Calculated properties

SnNi₂Ag in No. 225; PET-OMAD-S (machine-learned potential); lowest optical phonon at the zone centre (negative if imaginary) 151.9 cm⁻¹; mean linear thermal expansion coefficient at 300 K 14.84 10⁻⁶/K; mean Grüneisen parameter at 300 K 2.380; heat capacity at constant pressure at 300 K 98.40 J/(mol K); entropy at 298.15 K 147.56 J/(mol K)
cubic perovskite CsCaF3 in Pm-3m; a learned potential, harmonic, on a structure that the potential relaxed and DFT didn't; ratio of the lowest phonon gap's upper edge to its lower (1 if there is no gap) by a learned potential 1.03; zero-point energy by a learned potential 36.7 meV per atom; vibrational entropy at 298 K by a learned potential 162.0 J/(mol K)
antifluorite SnMg₂ in No. 225; PBEsol; lowest optical phonon at the zone centre (negative if imaginary) 190.8 cm⁻¹; mean linear thermal expansion coefficient at 300 K 16.05 10⁻⁶/K; mean Grüneisen parameter at 300 K 1.378; heat capacity at constant pressure at 300 K 72.33 J/(mol K); entropy at 298.15 K 103.02 J/(mol K); vs expt.: linear thermal expansion coefficient = 15 10⁻⁶/K (293 K), Grüneisen parameter = 1.27 (high-temperature value, thermal expansion), heat capacity = 72.5 J/(mol K) (300 K), standard entropy = 24.25 cal/(mol K) (298 K)
AlB2-type ZrB₂; PET-OMAD-S (machine-learned potential); mean linear thermal expansion coefficient at 300 K 6.019 10⁻⁶/K; mean Grüneisen parameter at 300 K 1.452; heat capacity at constant pressure at 300 K 50.25 J/(mol K); entropy at 298.15 K 38.25 J/(mol K); vs expt.: linear thermal expansion coefficient = 5.9 10⁻⁶/K (300 to 1300 K), heat capacity = 48.2 J/(mol K) (C32, 298 K), standard entropy = 35.9 J/(mol K) (298 K)
Cu₄MgP₂ in No. 136; a learned potential, quasi-harmonic to first order, at constant pressure, on a structure that the potential relaxed and DFT didn't; heat capacity at constant pressure at 300 K by a learned potential 168.0 J/(mol K)
wurtzite InP; PET-OMAD-S (machine-learned potential); lowest optical phonon at the zone centre (negative if imaginary) 52.06 cm⁻¹; mean linear thermal expansion coefficient at 300 K 4.764 10⁻⁶/K; thermal expansion coefficient across the c axis at 300 K 3.483 10⁻⁶/K; thermal expansion coefficient along the c axis at 300 K 7.328 10⁻⁶/K; mean Grüneisen parameter at 300 K 0.612; heat capacity at constant pressure at 300 K 45.40 J/(mol K); vs expt.: InP (F-43m): linear thermal expansion coefficient = 4.6 10⁻⁶/K (300 K), Grüneisen parameter = 0.6 (high-temperature value, thermal expansion); InP (sphalerite, F-43m): linear thermal expansion coefficient = 4.6 10⁻⁶/K (300 K); InP (zincblende, F-43m): linear thermal expansion coefficient = 4.5 10⁻⁶/K (298 K), heat capacity = 45.2 J/(mol K) (300 K)
LaPtSi3 in I4mm; PBEsol, harmonic, at constant volume; harmonic heat capacity at 298 K by PBEsol 112.5 J/(mol K)
ThSi₂ in No. 191; PBEsol, quasi-harmonic to first order, at constant pressure; heat capacity at constant pressure at 300 K by PBEsol 69.9 J/(mol K)